Task: estimate the r2SCAN, for the best-conducting or the mean polarisation result for SrPd2Ge2 in I4/mmm.
Answer: lowest plasmon resonance energy (max-conductivity or avg. polarization) 14.12 eV

Q: What does r2SCAN+rVV10 give for U2ScSb3As2 in I4/mmm?
A: The ρ is 8.69 g/cc, the E_compound − E_competing phases is 41 meV per atom, the energy of cohesion is 4.69 eV/atom and the N(EF) is 0.28 per eV per atom.

Task: estimate the DFT-r2SCAN result for TiOF2 in C2/m.
Answer: formation enthalpy -3.5 eV/atom

Q: What does r2SCAN+rVV10 give for the (001) surface of NbS2I2 in P-1?
A: The surface semilocal IP is 5.62 eV and the surface electron affinity χ from a semilocal functional is 4.09 eV.

Task: estimate the r2SCAN+rVV10 result for chalcopyrite CuGaS2 (remark: without LO-TO splitting).
Answer: maximum zone-center phonon frequency (no LO-TO splitting) 367 1/cm
In experiments on it, the highest zone-centre phonon is 372 cm⁻¹ (chalcopyrite, Raman spectroscopy).

Task: estimate the r2SCAN's bands fitted to HSE06's (with spin-orbit coupling) result for beta-Si3N4 in P63/m (temperature: 300, bands: hse06, carriers: electrons, doping: 19).
Answer: Eg of the adopted band structure in HSE06 with spin-orbit interaction 5.79 eV

Q: What does r2SCAN+rVV10 give for YBr3 in R-3?
A: The ρ is 3.99 g/cc, the E_compound − E_competing phases is -245 meV per atom and the energy of cohesion is 4.33 eV/atom.
In experiments on it, the density is 3.95 g/cm³ (FeCl3 type) and the cohesive energy is 4.12 eV per atom (heats of formation).

Q: What does DFT (LDA) give for Li2O in Fm-3m (-1% biaxial strain in the (001) plane)?
A: The calculated bandgap is 4.9 eV.
Experiment gives unstrained Li2O (Fm-3m) a band gap of 8.0 eV (single crystal).

Task: estimate the r2SCAN+rVV10 result for Os2Ge3 in Pbcn.
Answer: formation enthalpy -0.1 eV/atom

Q: What does r2SCAN+D3(BJ) give for a sheet of GaTeCl in Pnnm (1-layer slab)?
A: The energy of cleavage is 0.2 J m-2.

Q: What does HSE06@PBE give for LiBPbO4 in I-4?
A: The calculated minimum direct band gap is 3.123 eV.

Q: What does DFT-r2SCAN give for double perovskite Ba2CuWO6?
A: The calculated bandgap is 0.5 eV.

Q: What does r2SCAN+U give for Ag4Mn3O8 in P4132?
A: The V/N is 12 Å^3/atom.

Task: estimate the DFT-r2SCAN result for LuSF in R-3m.
Answer: V/N 18 Å^3/atom
As measured, it has a volume of 18.72 Å³/atom (diffraction).

Task: estimate the r2SCAN+rVV10 result for LiRaI3 in Pm-3m.
Answer: formation enthalpy -1.7 eV/atom

Task: estimate the PET-OMat-S (machine-learned potential) result for In4Al2P3As3 in Pmm2 (-1% equibiaxial strain in (001)).
Answer: V/N 26 Å^3/atom